Simulation summary

- cubic PbTiO3 [Pm-3m, No. 221]: DFT-HSE06 high-frequency dielectric constant ε_∞ 6.83, refractive index 2.61, optical birefringence 0.000, normal-incidence reflectance below the band gap 0.199, α_el 9.61 Å³ per formula unit; vs experiment: PbTiO3 (P4mm): electronic permittivity = 7 (300 K); PbTiO3 (tetragonal, P4mm): refractive index = 2.75 (at 589 nm)
- WNi6Rh2 intermetallic [C2/m, No. 12]: DFT-r2SCAN site-resolved magnetic moment (W) -0.12 μ_B, site-resolved magnetic moment (Rh) 0.22 μ_B
- B1 KF: DFT-r2SCAN (remark: without LO-TO splitting) maximum zone-center phonon frequency (no LO-TO splitting) 197 1/cm; vs experiment: highest zone-centre phonon = 185.8 cm⁻¹
- Ti3Te2Se2 [C2/m, No. 12]: r2SCAN + spin-orbit coupling spin contribution to the magnetization 0.07 T
- strontium nickel oxide (Sr4NiO5) [Pmmn, No. 59]: r2SCAN+U highest magnetic moment on any atom 1.60 μ_B, J_s 0.00 T, energy by which FM order is favored over the best competing order -30 meV per magnetic atom
- Pd6CuIn5 [Immm]: DFT-r2SCAN hyperbolic spectral bandwidth Δ(ħω) 0.00 eV, mean imaginary part of the interband dielectric function from 800 to 2500 nm 12
- Na2ScH5 [P4/mmm]: SCAN directional harmonic mean hole mass ⟨1/m_h*⟩⁻¹ 0.886 m0
- Cu2SiSe3 [Cc], -2.4% biaxial strain in the (010) plane: DFT-r2SCAN a-axis lattice constant 6.517 Å, b lattice parameter 11.95 Å, c lattice constant 6.520 Å, mass density 5.405 g/cm^3, nearest-neighbor distance averaged over all atoms 2.305 Å, d_min(Cu–first shell) 2.363 Å; vs experiment: Cu2SiSe3 (Cc): a = 6.669, b = 11.797, c = 6.633 Å (single crystal, single-crystal X-ray diffraction, on the paper's own axes); unstrained Cu2SiSe3 (β, monoclinic, Cc): density = 5.15 g/cm³
- strontium gallium nitride (Sr3Ga3N5) [P-1, No. 2]: DFT-HSE06 calculated E_g^dir 2.62 eV, calculated SOC-corrected band gap 2.62 eV
- TiTaW2 intermetallic [F-43m, No. 216]: PET-OMAD-S (machine-learned potential) volume per atom 16 Å³/atom
- Y5MgAl4 intermetallic [P4/mmm, No. 123]: DFT-r2SCAN colour parameter L* 82, CIELAB red-green coordinate a* 0.00, CIELAB yellow-blue coordinate b* 1, CIELAB chroma 2
- HfAg2 intermetallic [I4/mmm, No. 139]: DFT-r2SCAN N(E_F) 0.30 per eV per atom